First-principles data

With r2SCAN meta-GGA, we obtain for Al2In2PAsSb2 (space group Cm) (-1.5% uniaxial strain along [100], other dimensions held) (remark: without LO-TO splitting) a highest-frequency Γ mode without LO–TO splitting of 362 cm^-1.
With r2SCAN meta-GGA, we obtain for Y2Ru2Al (space group Immm) (remark: without LO-TO splitting) a highest-frequency Γ mode without LO–TO splitting of 321 cm^-1.
With DFT (PBEsol), we obtain for MgHfZrAg (space group P4mm) (remark: without LO-TO splitting) a highest-frequency Γ mode without LO–TO splitting of 228 cm^-1.
With r2SCAN+rVV10, we obtain for InS (space group P63mc) (remark: without LO-TO splitting) a highest-frequency Γ mode without LO–TO splitting of 296 cm^-1. Experiment gives InS (Pnnm) a highest zone-centre phonon of 317.6 cm⁻¹ (single crystal, 300 K, Raman scattering).
With DFT (PBEsol), we obtain for wolframite-type MgMoO4 (-2.4% (001) biaxial strain) (remark: without LO-TO splitting) a highest-frequency Γ mode without LO–TO splitting of 907 cm^-1.
Calculations on TaRu5Al4 (space group P4/mmm) with PET-OMAD-S (machine-learned potential) (remark: without LO-TO splitting) yield a highest-frequency Γ mode without LO–TO splitting of 362 cm^-1.
Calculations on NaZnCl3 (space group R-3) with HSE06 hybrid DFT (remark: without LO-TO splitting) yield a highest-frequency Γ mode without LO–TO splitting of 254 cm^-1.
Calculations on Y2CoZn (space group Fm-3m) with MACE-MPA-0 (machine-learned potential) (remark: without LO-TO splitting) yield a highest-frequency Γ mode without LO–TO splitting of 145 cm^-1.
With r2SCAN meta-GGA, we obtain for CaPb2MoO6 (space group C2/m) (remark: without LO-TO splitting) a highest-frequency Γ mode without LO–TO splitting of 770 cm^-1.
With r2SCAN meta-GGA, we obtain for Zn3Al (space group C2/m) (remark: without LO-TO splitting) a highest-frequency Γ mode without LO–TO splitting of 288 cm^-1.
Calculations on Ti2TaW3 (space group Cmmm) with HSE06 hybrid DFT (remark: without LO-TO splitting) yield a highest-frequency Γ mode without LO–TO splitting of 258 cm^-1.
Calculations on TaNb2Au6 (space group R-3m) (at 4 GPa) with HSE06 hybrid DFT (remark: without LO-TO splitting) yield a highest-frequency Γ mode without LO–TO splitting of 193 cm^-1.
Calculations on rocksalt NaF (space group Fm-3m) with HSE06+D3 (remark: without LO-TO splitting) yield a highest-frequency Γ mode without LO–TO splitting of 274 cm^-1. As measured, NaF (Fm-3m) has a highest zone-centre phonon of 250.5 cm⁻¹.
Calculations on PtNi8 (space group I4/mmm) with PET-OMat-S (machine-learned potential) (remark: without LO-TO splitting) yield a highest-frequency Γ mode without LO–TO splitting of 271 cm^-1.
Calculations on BaGaAlSe4 (space group P4/nbm) with r2SCAN+rVV10 (remark: without LO-TO splitting) yield a highest-frequency Γ mode without LO–TO splitting of 397 cm^-1.
Calculations on Sr2NiUO6 (space group P21/c) with r2SCAN+U (remark: without LO-TO splitting) yield a highest-frequency Γ mode without LO–TO splitting of 739 cm^-1.